formula	symmetry	system	measured	method	remark	highest Γ-point phonon frequency [cm-1]
Ca2Mg2Au4AlGa	C222	-	-	r²SCAN	without LO-TO splitting	319
Mg$_{4}$PdAl	#97	-	-	PET-OMat-S (machine-learned potential)	without LO-TO splitting	321
Y$_{2}$Ag$_{2}$Te	#187	in the Y$_{2}$Cu$_{2}$Te lattice	-	PBEsol	without LO-TO splitting	345
NiAsO$_{4}$	#109	-	-	PBEsol	without LO-TO splitting	733
La5Ag	P4/mmm	+3% biaxial strain in the (110) plane	-	PBEsol	without LO-TO splitting	104
Mn$_{3}$Co$_{2}$	#15	-	-	PBEsol	without LO-TO splitting	318
Ba$_{2}$N$_{2}$Cl	#15	-	-	PET-OMat-S (machine-learned potential)	without LO-TO splitting	1287
CdSnF$_{6}$	#149	-	-	r²SCAN	without LO-TO splitting	599
kawazulite (Bi$_{2}$Te$_{2}$Se)	-	+3% uniaxial strain parallel to [1$\bar{1}$00]	unstrained Bi2Te2Se (R-3m): highest zone-centre phonon = 154.7 cm⁻¹ (4 K, Raman scattering)	LDA	without LO-TO splitting	148
SrCa$_{3}$Ge$_{4}$	#8	-	-	r²SCAN	without LO-TO splitting	213
Hg2AsCl2	C2/m	-	-	r2SCAN+rVV10	without LO-TO splitting	310
titanium(IV) sulfite	#14	-	-	r2SCAN+U	without LO-TO splitting	1051